| compound | symmetry | system | functional | remark | result | measured |
|---|---|---|---|---|---|---|
| triclinic Cu₃(TeO₃)Cl₃ | P-1 | - | HSE06 hybrid DFT | - | computed VBM–CBM gap 1.76 eV | - |
| trigonal Zn₂TeSe | P3m1 | antisite selenium on the zinc sublattice, 1b position, fractional coordinates 1/3, 2/3, 0.47 | HSE06 hybrid DFT | - | (2+/+) charge transition level above the VBM 0.04 eV; (2+/+) charge transition level below the CBM 1.46 eV; (+/0) charge transition level above the VBM 0.29 eV; (+/0) charge transition level below the CBM 1.21 eV; (0/2-) charge transition level above the VBM 1.08 eV; (0/2-) charge transition level below the CBM 0.42 eV | - |
| trigonal Pb₅SnS₃Te₃ | P3m1 | -2.4% uniaxial deformation along [0001] | r2SCAN meta-GGA | - | directional harmonic mean hole mass ⟨1/m_h*⟩⁻¹ 0.127 mₑ; E(ε) − E(0) 2.515 meV/atom; σ_uniaxial (tensile > 0) -1.083 GPa | - |
| tetragonal YVO₄ | I4₁/amd | vanadium self-interstitial | r2SCAN with HSE06 band edges | further charges may be stable | zero-phonon line (ZPL) for electron capture at q = +3 2.39 eV; Franck-Condon shift d_FC for capture of an electron by a center of charge +3 0.63 eV; ⟨ħω⟩ (e⁻ capture, initial q = +3) 70 meV; S (Huang–Rhys, lower bound) for e⁻ capture at q = +3 9.0; peak emission energy E_em for electron capture at charge +3 (if radiative) 1.77 eV | - |
| Pd3Ge | Cmcm | (010) surface, ending in Pd over 2 Pd | r2SCAN meta-GGA | - | half the trace of the surface stress tensor (tensile positive) 1.1 N/m | - |
| ZnCr2VO6 | P1 | - | r2SCAN+U | - | nearest-neighbour V–O distance 1.80 angstrom; nearest-neighbour Zn–O distance 1.95 angstrom; nearest-neighbour Cr–O distance 1.96 angstrom | - |
| inverse spinel Fe₂TiO₄ | Imma | - | rVV10 | - | spin magnetic moment of Fe 3.15 μB | Fe2TiO4 (phase not stated): ordered moment 4.2 μB (for Fe, 4.2 K) |
| monoclinic Ba₂SiP₂ (010) surface | P2₁/c | Ba-terminated, with Ba and 2 P beneath | r2SCAN+rVV10 | - | vertical relaxation of surface barium (negative towards the centre of the slab) -0.10 angstrom | - |
| diamond-cubic Ge | Fd-3m | arsenic-vacancy pair (As_Ge–V_Ge) | r2SCAN meta-GGA | - | pairing energy for (As_Ge-V_Ge)⁰ formed from As_Ge⁺ + V_Ge⁻ (> 0 is attractive) 0.93 eV; pairing energy for (As_Ge-V_Ge)⁻ formed from As_Ge⁺ + V_Ge²⁻ (> 0 is attractive) 1.11 eV; pairing energy for (As_Ge-V_Ge)²⁻ formed from As_Ge⁺ + V_Ge³⁻ (> 0 is attractive) 1.30 eV | - |
| ScNbO4 | Pnc2 | - | HSE06 hybrid DFT | - | computed VBM–CBM gap 4.92 eV | ScNbO4 (monoclinic wolframite-type, P2/c): band gap 4.8 eV (powder, UV-vis diffuse reflectance) |
| monoclinic La₃IrGe₃ | C2/m | - | r2SCAN meta-GGA | - | logarithmic volume derivative of the magnetic moment 0.25; bulk modulus under hydrostatic loading 75.8 GPa | - |
| RbPaVO5 | C2/c | - | r2SCAN meta-GGA | - | effective density of states in the valence band at 300 K 4.3e+20 cm^-3; energy separation to the next valence band of the same spin 0.00 eV; energy offset to the valence-band maximum of the other spin channel 2.91 eV | - |
| monoclinic Ba₅GeBr₅ | C2/m | - | r2SCAN+rVV10 | - | formation enthalpy -1.90 eV atom⁻¹ | - |
| SrCuSeF | P4/nmm | holes | HSE06 + spin-orbit coupling | - | largest ratio of power factor to scattering time at 300 K 10 ×10¹⁰ W/(m K² s); largest ratio of power factor to scattering time at 600 K 28 ×10¹⁰ W/(m K² s); largest ratio of power factor to scattering time at 900 K 42 ×10¹⁰ W/(m K² s) | - |
| LaYRhCu | - | (110) surface slab, thickness t ≈ 10 Å | r2SCAN meta-GGA | doubtful | D(E) averaged from about 0.2 eV below to about 0.2 eV above E_F 0.807 states/eV per atom | - |
| BaCdO2 | Pnma | - | DFT-LDA | - | mean atomic volume 16.0 Å3/atom | volume 16.86 Å³/atom (diffraction) |
| film of copper cadmium germanium selenide (001) on BST50 (110) [perovskite (100)] | - | - | r2SCAN+rVV10 with HSE06 band edges | - | valence band offset (Cu₂CdGeSe₄ relative to BaSrTi₂O₆) 1.89 eV; conduction band offset (Cu₂CdGeSe₄ relative to BaSrTi₂O₆) -0.59 eV | - |
| cubic Pr₃Sn | Pm-3m | - | r2SCAN meta-GGA | - | bulk modulus B 47 GPa | - |
| trigonal HgAs₂O₆ | P-31m | - | G0W0@r2SCAN | - | computed E_g (G0W0) 3.12 eV | - |
| monoclinic Au₂InGaO₆ | C2/c | - | r2SCAN meta-GGA | - | per-atom electron population of the occupied Ga(4s) states 0.5; DOS-weighted average of E − E_VBM over occupied Ga 4s states -6.43 eV; per-atom electron population of the occupied Ga(4p) states 0.7; DOS-weighted average of E − E_VBM over occupied Ga 4p states -4.42 eV; per-atom electron population of the occupied O(2p) states 4.9; DOS-weighted average of E − E_VBM over occupied O 2p states -3.40 eV | - |
| Sr(N3)2 | Fddd | - | HSE06 hybrid DFT | of the electrons alone, at long wavelengths | index of refraction (n) 1.66; linear birefringence 0.359 | - |
| rhombohedral Li₂CaCdCl₆ | R3 | - | r2SCAN + spin-orbit coupling | - | valence-band spin splitting 31 meV; spin-orbit-induced spin splitting in the conduction band 0.00 meV | - |
| monoclinic Cs₃La₂YSe₆ | C2/m | - | r2SCAN+rVV10 | - | formation enthalpy -2.07 eV atom⁻¹ | - |
| tetragonal VFe₄Pt₅ | P4/mmm | - | r2SCAN meta-GGA | - | bulk modulus B 225 GPa | - |
| lanthanum fluorosulfide (001) deposited on zinc ferrite (100) | - | - | r2SCAN+rVV10 | - | work of interfacial separation 2.23 J m⁻²; shortest interfacial contact distance 2.19 angstrom; interface dipole Δ -1.08 eV | - |
| hexagonal La₃FeGaS₇ | P6₃ | - | r2SCAN meta-GGA | - | mean atomic volume 22.9 Å3/atom | volume 22.52 Å³/atom (173 K, diffraction) |
| MgCdSi2As4 | I-4 | - | r2SCAN meta-GGA | - | static k value 12.2 | - |
| monoclinic MgZr₄Se₈ | C2/m | - | r2SCAN meta-GGA | - | formation enthalpy -1.56 eV atom⁻¹ | - |
| hexagonal Nb₃AsS₃ | P6₃/m | - | r2SCAN meta-GGA | - | per-atom electron population of the occupied Nb(4d) states 4.2; niobium 4d band centre (filled states only, Fermi level at zero) -2.99 eV; per-atom electron population of the occupied As(4s) states 1.5; arsenic 4s band centre (filled states only, Fermi level at zero) -11.75 eV; per-atom electron population of the occupied As(4p) states 3.6; arsenic 4p band centre (filled states only, Fermi level at zero) -3.72 eV | - |
| monoclinic Y₆S₅ | C2/m | - | r2SCAN meta-GGA | - | per-atom electron population of the occupied Y(4d) states 2.2; per-atom electron population of the occupied S(3p) states 4.6; sulfur 3p band centre (filled states only, Fermi level at zero) -5.53 eV | - |
| chalcopyrite ZnSiP₂ | - | hydrogen interstitial defect, at the allowed chemical potentials that minimize its formation energy | r2SCAN with HSE06 band edges | - | formation energy E_f of the defect with charge +1 for a Fermi level at the top of the valence band 0.75 eV; formation energy E_f of the defect with charge -1 for a Fermi level at the top of the valence band 3.40 eV | - |
| monoclinic KSbO₂ | C2/c | holes | HSE06 + spin-orbit coupling | - | thermoelectric power at 300 K and a carrier density of 1e+18 cm⁻³ 675 μV/K; thermoelectric power at 300 K and a carrier density of 1e+19 cm⁻³ 477 μV/K; thermoelectric power at 300 K and a carrier density of 1e+20 cm⁻³ 281 μV/K; thermoelectric power at 300 K and a carrier density of 1e+21 cm⁻³ 110 μV/K | - |